With r2SCAN, we obtain for La2Ni15Au2 [R-3m] a magnitude of the Ni spin magnetic moment with spin-orbit coupling of 0.55 μB and a net spin magnetisation including spin-orbit coupling of 6.86 μB per formula unit.
With a dielectric-dependent hybrid+SOC, we obtain for the junction between NaTaxSb1−xO3 (x = 0.25) and silver niobate grown on NdGaO3(001) a valence-band edge of NaTa0.25Sb0.75O3 above that of AgNbO3 of -1.74 eV, a calculated band gap of NaTa0.25Sb0.75O3 of 4.58 eV and a calculated band gap of AgNbO3 of 2.06 eV.
With HSE06, we obtain for Pb2(Se2)(SeH)2 [P1] a calculated bandgap of 1.4 eV.
Calculations on an orthorhombic distrontium silicide (100)/tetragonal Zr3GeO8(001) stack with r2SCAN+rVV10 yield a W_sep of 1.01 J m⁻², a shortest interfacial contact distance of 2.39 Å and a potential step due to the interface dipole of -1.42 eV.
Calculations on Pb2Cd(BO3)2 [C2/m] with r2SCAN yield an electron effective mass of 0.54 m_0.
Calculations on NaLiNpBr6 [P-31c] with r2SCAN+U yield an E_above_hull of 0.0 meV/atom and a ρ_calc of 4.43 g/cm^3.
With r2SCAN, we obtain for LaRh2O6 [P-31m] (at 600 kelvin) a κ_L along a in a single 100 nm grain of 3.1 W/m·K, an intragrain lattice thermal conductivity along b for a grain size of 100 nm of 3.1 W/m·K and a single-grain lattice thermal conductivity κ_l (c axis, 100 nm grain) of 1.9 W/m·K.
With HSE06, we obtain for Pd4ZnCuAl2 [Cmmm] a bulk modulus of 161 GPa.
Calculations on Mg3NiO4 [Pm-3m] (uniaxial strain ε = +1.5% along [110]) with PBEsol yield a calculated bandgap of 1.1 eV.
With HSE06+SOC, we obtain for Ag2SnTe2S [Cmc21] an intrinsic σ/τ along the a axis at 300 K of 6e-05 ×10¹⁸ per Ω m s, an intrinsic σ/τ along the a axis at 600 K of 0.023 ×10¹⁸ per Ω m s, an intrinsic σ/τ along the a axis at 900 K of 0.18 ×10¹⁸ per Ω m s, an intrinsic electrical conductivity in the b direction divided by the relaxation time at 300 K of 9.5e-05 ×10¹⁸ per Ω m s, an intrinsic electrical conductivity in the b direction divided by the relaxation time at 600 K of 0.035 ×10¹⁸ per Ω m s and an intrinsic electrical conductivity in the b direction divided by the relaxation time at 900 K of 0.28 ×10¹⁸ per Ω m s.
Calculations on NiGeF6 [R-3] (at 300 kelvin) with r2SCAN+U yield a third-order anharmonic force in classically sampled thermal configurations as a percent of the harmonic force of 16, a % of heat-carrying phonon scattering from 4ph processes of 10 and a percentage contribution of tunneling to thermal conductivity of 3.
Calculations on ScCo4B [P6/mmm] with r2SCAN yield a heat of formation of -0.2 eV/atom.
Calculations on CrRuAs [P-62m] with r2SCAN (remark: metallic, and in good metals electrons carry most of the heat) yield a B/G of 2.06, a v_l of 5.81 km/s, a transverse sound velocity of 3.15 km/s, an average sound speed v_avg of 3.52 km/s, a Debye temperature of 428 K and a κ_min of 1.1 W/m·K.
With r2SCAN+rVV10, we obtain for BaYBi [I4/mmm] a shortest Y–Bi bond length of 3.32 Å and a shortest Ba–Bi bond length of 3.65 Å.
With r2SCAN, we obtain for Y16Se16F15 [Pm] an Y 4d PDOS per atom integrated over occupied states of 1.2, an occupied Y 4d band centre relative to the VBM of -4.83 eV, a Se 4p PDOS per atom integrated over occupied states of 4.8, an occupied Se 4p band centre relative to the VBM of -3.66 eV, a F 2p PDOS per atom integrated over occupied states of 5.6 and an occupied F 2p band centre relative to the VBM of -7.92 eV.
Calculations on BaCuSi4O10 [P4/ncc] with r2SCAN shifted to the HSE06 gap yield an ordinary refractive index at 589 nm of 1.58 and a RI at 589 nm (along c) of 1.56. Measurements on it find a refractive index of 1.633 (effenbergerite, at 589 nm, in the basal plane) and a refractive index of 1.593 (effenbergerite, at 589 nm, along c).
With rVV10, we obtain for ScLaCuGa [F-43m] a mean atomic volume of 23 Å3/atom.
Calculations on TmCuSn [P63/mmc] with r2SCAN+SOC (remark: The undoped crystal's own electrons and holes change the coefficient by 10 μV/K or more up to 10²¹ per cm³ at 300 K, up to 10²¹ at 600 K and up to 10²¹ at 900 K, and the second set's often at heavier doping and lower temperature too. Those values, of which some even have their sign reversed, hang on the overlap, and on giving electrons and holes the same relaxation time. r2SCAN can close a real gap. In the DFT code and without spin-orbit coupling, HSE06 gives these bands no gap) yield an intrinsic Seebeck coefficient along the a axis at 300 K of -4 uV/K, an intrinsic Seebeck coefficient along the a axis at 600 K of -8 uV/K, an intrinsic Seebeck coefficient along the a axis at 900 K of -11 uV/K, a c-axis Seebeck coefficient α_c (undoped, T = 300 K) of 7 uV/K, a c-axis Seebeck coefficient α_c (undoped, T = 600 K) of 16 uV/K and a c-axis Seebeck coefficient α_c (undoped, T = 900 K) of 23 uV/K.
Calculations on LiCaMgSiN3 [C2/m] with r2SCAN yield a bulk modulus of 110 GPa.
Calculations on YRe2Ga2C [P4/mmm] with r2SCAN yield a lowest ω_opt(Γ) (< 0 if imaginary) of 90.58 cm⁻¹.
Calculations on SrNi2Pt3 [P6/mmm] (elements: metals) with r2SCAN yield a lowest formation energy of an A_B + B_A antisite defect pair of 0.67 eV.
Calculations on S vacancy in CdZn3S4 [P-43m] with DD-RSH-CAM yield an ε(+2/0) − E_v of 1.85 eV, an E_c − ε(+2/0) of 1.75 eV, an ε(0/-1) − E_v of 3.44 eV, an E_c − ε(0/-1) of 0.16 eV, an ε(-1/-2) − E_v of 3.59 eV and an E_c − ε(-1/-2) of 0.01 eV.
With LDA, we obtain for rock-salt TaC [Fm-3m] a mean atomic volume of 11 Å3/atom. Measurements on TaC (Fm-3m) find a volume of 11.04 Å³/atom (diffraction).
With PBEsol, we obtain for the Ta_Zr defect (8-fold site) in Zr5Pb3Te [P6_3/mcm] (substituted fraction x = 1/20) a substitutional energy of 1.5 eV.